[DFT-PBEsol] hexagonal CuRu3 (P-6m2): ΘD (elastic) = 481.9 K
[DFT-PBEsol] RuCuNb2 (P4/mmm): ΘD (elastic) = 321.5 K
[DFT-PBEsol] rhombohedral C2SiTa (R-3m): ΘD (elastic) = 664.1 K
[MACE-MPA-0 (machine-learned potential)] orthorhombic CdMg3O4 (Amm2): ΘD (elastic) = 401.0 K
[DFT-PBEsol] wurtzite mercury(II) sulfide: ΘD (elastic) = 164.8 K; vs measured: HgS (phase not stated): Debye temperature 152 K (calorimetric, extrapolated to 0 K)
[DFT-r2SCAN] TiWCuAl (F-43m): ΘD (elastic) = 327.4 K
[DFT-PBEsol] NbGa3 (I4/mmm): ΘD (elastic) = 458.8 K
[DFT-PBEsol] trigonal magnesium germanium nitride (MgGeN2) (P3m1), +1.5% biaxial strain in the (0001) plane: ΘD (elastic) = 579.1 K
[DFT-PBEsol] delta′-niobium(III) nitride: ΘD (elastic) = 753.5 K; vs measured: NbN (hexagonal epsilon-NbN, P63/mmc): Debye temperature 738 K (ceramic, 300 K, from elastic constants, ultrasonic interferometry)
[DFT-PBEsol] AlB2-type yttrium diboride, at 12 GPa: ΘD (elastic) = 848.1 K
[DFT-PBEsol] trigonal AlCuIr2 (P3m1): ΘD (elastic) = 400.1 K
[DFT-PBEsol] BaMg2As2 (C2/m): ΘD (elastic) = 317.9 K